| formula | space group | functional | result | experiment |
|---|---|---|---|---|
| B₂Al₅As₄Sb₃ | R3m, rhombohedral | N12 | elastic tensor component C44 38.55 GPa; Poisson's ratio from the Hill-averaged bulk and shear moduli 0.266; Vickers hardness predicted by an empirical model 6.015 GPa; polycrystalline longitudinal elastic wave velocity v_l 5.316 km/s; polycrystalline transverse sound velocity 3.003 km/s; Debye characteristic temperature from elastic data 354.6 K | - |
| ZrIrSb | P-62m | PBEsol | elastic tensor component C44 68.97 GPa; Poisson's ratio from the Hill-averaged bulk and shear moduli 0.364; polycrystalline longitudinal elastic wave velocity v_l 4.507 km/s; polycrystalline transverse sound velocity 2.082 km/s; Debye characteristic temperature from elastic data 260.7 K | ZrIrSb (F-43m): longitudinal speed of sound 4.479 km/s (polycrystal, 97% dense, 295 K, ultrasonic measurement), transverse speed of sound 2.486 km/s (polycrystal, 97% dense, 295 K, ultrasonic measurement), Debye temperature 297 K (polycrystal, 97% dense, from elastic constants, from ultrasonic sound speeds) |
| TaW₆Mo | P4/mmm, tetragonal | SevenNet-0 (machine-learned potential) | elastic tensor component C44 4.80 GPa; Poisson's ratio from the Hill-averaged bulk and shear moduli 0.471; polycrystalline longitudinal elastic wave velocity v_l 4.267 km/s; polycrystalline transverse sound velocity 1.000 km/s; Debye characteristic temperature from elastic data 133.9 K | - |
| Ir3Pb4 | R-3m | MACE-MPA-0 (machine-learned potential) | elastic tensor component C44 54.99 GPa; Poisson's ratio from the Hill-averaged bulk and shear moduli 0.354; polycrystalline longitudinal elastic wave velocity v_l 3.344 km/s; polycrystalline transverse sound velocity 1.589 km/s; Debye characteristic temperature from elastic data 187.2 K | - |